DFT results

With DFT-r2SCAN, we obtain for orthorhombic HfMn6Co6 (Immm) a sizes of spin moments (with spin-orbit coupling, Hf) of 0.55 μB, a sizes of spin moments (with spin-orbit coupling, Co) of 1.86 μB and a net spin moment (with spin-orbit coupling) of 30.37 μB per formula unit.
With rev-vdW-DF2, we obtain for orthorhombic Cr3Ni (Cmmm) a density of states within about 0.2 eV of the Fermi level of 0.996 states/eV per atom and a mean Fermi velocity of 3.170 10⁵ m/s.
Calculations on tetragonal Y2ScMg (P4/mmm) with DFT-r2SCAN yield a nearest neighbours (Y–Mg) of 3.33 Å and a nearest neighbours (Y–Sc) of 3.39 Å.
With DFT-r2SCAN, we obtain for a (10-11) slab of rhombohedral DyNi3Al9 (R32) (nonmagnetic calculation) a surface energy of 1.7 J/m².
With SevenNet-0 (machine-learned potential), we obtain for monoclinic B2Al10AsP7Sb4 (Cm) a formation energy of -0.2 eV per atom.
Calculations on cubic Rb2PbAc6SnTe6 (Fm-3m) with r2SCAN+rVV10 yield a density of 6.89 g/cm³, an energy above competing phases of 30 meV/atom, a cohesive energy of 4.43 eV/atom and a states at Fermi level of 0.04 per eV per atom.
With HSE06 with spin–orbit coupling, we obtain for holes in Sr2LaNbO6 (P21/c) (remark: The holes are so heavy that they may hop rather than move in bands, which the calculation assumes) a highest power factor over relaxation time (300 K) of 15 ×10¹⁰ W/(m K² s) and a highest power factor over relaxation time (600 K) of 18 ×10¹⁰ W/(m K² s).
With DFT-r2SCAN, we obtain for rhombohedral ordered Ga0.5Al0.5O (R-3m) a density of 5.19 g/cm³, an energy above competing phases of 97 meV/atom, a cohesive energy of 5.44 eV/atom and a states at Fermi level of 0.01 per eV per atom.
With DFT-r2SCAN, we obtain for hexagonal Ag5Mg3F12 (P-62m) a calculated band gap of 0.0 eV.
With RPBE, we obtain for o-Ni4B3 a formation energy of -0.3 eV per atom. When it is measured, the formation enthalpy is -179.1 kJ/mol (orthorhombic, 298 K).
With DFT-PBEsol, we obtain for Ga4As3Bi (P-43m) a longitudinal speed of sound in a polycrystal of 4.174 km/s, a transverse speed of sound in a polycrystal of 2.358 km/s and an elastic Debye temperature of 267.8 K.
Calculations on a (110) slab of tetragonal ordered Sn0.5Ge0.25Si0.25 (I-42d) (4.3 Å film with H-terminated surfaces) with DFT-HSE06 yield a surface electron affinity of 2.9 eV.
Calculations on Sr3Au2Bi2 (C2/m) with r2SCAN+rVV10 yield a colour CIELAB (L*) of 68, a colour CIELAB (a*) of 0.00, a colour CIELAB (b*) of -12 and a colour CIELAB (C*) of 12.
With DD-r2SCANH with spin-orbit coupling, we obtain for kesterite silver zinc tin sulfide a calculated band gap of 1.9 eV.
With HSE12, we obtain for TiNbSi (Ima2) a density of states within about 0.4 eV of the Fermi level of 0.418 states/eV per atom.
Calculations on orthorhombic Y3RhPt2Zn2In (Amm2) with DFT-r2SCAN yield an electrons per atom (filled shells, Zn 3d) of 10, a band centre from the Fermi level (filled shells, Zn 3d) of -7.19 eV, an electrons per atom (filled shells, In 5s) of 1.2, a band centre from the Fermi level (filled shells, In 5s) of -6.09 eV, an electrons per atom (filled shells, In 5p) of 2.3 and a band centre from the Fermi level (filled shells, In 5p) of -2.90 eV.
With DFT-PBEsol, we obtain for Ta2Cr2C3 (C2/m) a density of 11.18 g/cm³, an energy above competing phases of 3 meV/atom and a states at Fermi level of 0.48 per eV per atom.
Calculations on triclinic RbNa2MnBr6 (P1) with r2SCAN+U+rVV10 shifted to the HSE06 gap yield a refractive index at long wavelengths of 2.02, an electronic permittivity of 4.09, a refractive index at 589 nm of 1.25, a birefringence at long wavelengths of 0.348, a birefringence at 589 nm of 0.528 and an onset of direct absorption at 1 per μm of 1.16 eV.
With DFT-PBEsol, we obtain for Mg2Co3Ga (R-3m) (+1% biaxial strain in the (0001) plane) a lowest optical phonon at the zone centre (negative if imaginary) of 139.6 cm⁻¹.
With r2SCAN50, we obtain for Ba2BiTaO6 (R-3) a calculated widest gap near the Fermi level of 6.328 eV and a calculated gap between filled and empty levels of 6.328 eV. As measured, Ba2BiTaO6 (R-3) has a band gap of 3.2 eV (film, 40 nm, optical absorption).
Calculations on the CdZnTe2(100) [zincblende (110)]/rhombohedral InSe(0001) interface with r2SCAN+rVV10 yield a work of separation of 0.17 J/m², a shortest distance across of 3.59 Å and an interface dipole of 0.00 eV.
With DFT (LDA), we obtain for triclinic C4H5N3O2 (P1) (+2% axial strain in the [010] direction) (remark: doubtful) a mean electron effective mass of 2.96 electron masses.
With DFT-r2SCAN, we obtain for cubic Pd3In8Ga (Pm-3m) (remark: metallic, and in good metals electrons carry most of the heat) a bulk over shear modulus of 2.79, a longitudinal sound speed of 3.72 km/s, a transverse sound speed of 1.83 km/s, a mean sound speed of 2.05 km/s, a Debye temperature of 217 K and a minimum lattice thermal conductivity of 0.52 W/(m K).
With r2SCAN+rVV10, we obtain for the Pt(110)/RbLaO2(10-14) interface, fit 2 (remark: this method failed a lab check: work of separation) a work of separation of 1.68 J/m².